{"formula": "Ca3Ag3Au2", "sg": "P-62m", "xc": "r²SCAN", "energy above the convex hull [meV/atom]": 20, "crystal binding energy relative to isolated atoms [eV per atom]": 3.24, "DOS at the Fermi level [per eV per atom]": 0.32, "bare Sommerfeld coefficient [mJ/(mol K²)]": 6.08, "calculated density [g cm⁻³]": 7.44, "ΔEf with SOC [eV per atom]": -0.526}
{"formula": "orthorhombic YSc₂Au", "sg": "Immm, orthorhombic", "xc": "r²SCAN", "energy above the convex hull [meV/atom]": 106, "crystal binding energy relative to isolated atoms [eV per atom]": 4.34, "DOS at the Fermi level [per eV per atom]": 0.83, "bare Sommerfeld coefficient [mJ/(mol K²)]": 7.84, "calculated density [g cm⁻³]": 6.47, "ΔEf with SOC [eV per atom]": -0.467}
{"formula": "cubic MgRuCuSn", "sg": "F4̄3m, cubic", "xc": "PBEsol+DMFT", "Sommerfeld coefficient γ [mJ/(mol K²)]": 5.460}
{"formula": "Ir5Ge7", "sg": "I4mm", "xc": "r²SCAN", "energy above the convex hull [meV/atom]": 67, "crystal binding energy relative to isolated atoms [eV per atom]": 5.50, "DOS at the Fermi level [per eV per atom]": 0.44, "bare Sommerfeld coefficient [mJ/(mol K²)]": 12.6, "calculated density [g cm⁻³]": 12.34, "ΔEf with SOC [eV per atom]": -0.249}
{"formula": "Mn7SiO12", "sg": "I41/acd", "xc": "r2SCAN+U", "Cv(50 K) [J/(mol K)]": 36, "Cv(100 K) [J/(mol K)]": 130, "Cv(200 K) [J/(mol K)]": 286, "Cv(298 K) [J/(mol K)]": 370, "Cv(600 K) [J/(mol K)]": 458, "Cv(1000 K) [J/(mol K)]": 482, "experiment": "heat capacity = 380.2 J/(mol K) (braunite, powder, 298 K, adiabatic calorimetry)"}
{"formula": "cubic Mn₂FeCo", "sg": "F4̄3m, cubic", "xc": "r²SCAN", "energy above the convex hull [meV/atom]": 207, "crystal binding energy relative to isolated atoms [eV per atom]": 3.93, "DOS at the Fermi level [per eV per atom]": 0.87, "bare Sommerfeld coefficient [mJ/(mol K²)]": 8.16, "calculated density [g cm⁻³]": 7.39}
{"formula": "hexagonal MgCr₂C", "sg": "P6₃/mmc, hexagonal", "case": "double counting: fixed, bands: pbesol, kelvin: 600", "xc": "PBEsol+DMFT at 600 K with a fixed double counting", "magnetic-ion contribution to the states at the poorer edge of the DMFT gap (0 if there is no gap or a wide band sets it) [%]": 0.00, "electronic heat capacity coefficient by DMFT [mJ/(mol K²)]": 32.8}
{"formula": "PrCuSn", "sg": "P63/mmc", "xc": "r²SCAN", "remark": "4f levels left out", "energy above the convex hull [meV/atom]": 0.0, "DOS at the Fermi level [per eV per atom]": 0.25, "bare Sommerfeld coefficient [mJ/(mol K²)]": 1.74, "calculated density [g cm⁻³]": 7.40, "ΔEf with SOC [eV per atom]": -0.638}